With hybrid DFT (HSE06), we obtain for orthorhombic Fr2MgSe2 in Ibam, #72 a theoretical smallest direct band-gap energy E_g,dir of 3.12 eV, a theoretical energy gap including spin-orbit interaction of 2.77 eV and a theoretical minimum vertical band gap in the presence of SOC of 3.05 eV.

Calculations on monoclinic copper germanium sulfide with vdW-DF-cx yield a theoretical smallest direct band-gap energy E_g,dir of 0.17 eV. Experiment gives Cu2GeS3 (Cc) a band gap of 1.59 eV (exciton photoluminescence).

With CAM-B3LYP, we obtain for orthorhombic ordered GaSn0.5Ge0.5S3 in Fdd2, #43 (structure from r2SCAN with the rVV10 vdW correction) a theoretical smallest direct band-gap energy E_g,dir of 4.93 eV.

Calculations on monoclinic Ba2CoCl6 in P21/c, #14 with r2SCAN+U+rVV10 yield a theoretical smallest direct band-gap energy E_g,dir of 3.24 eV.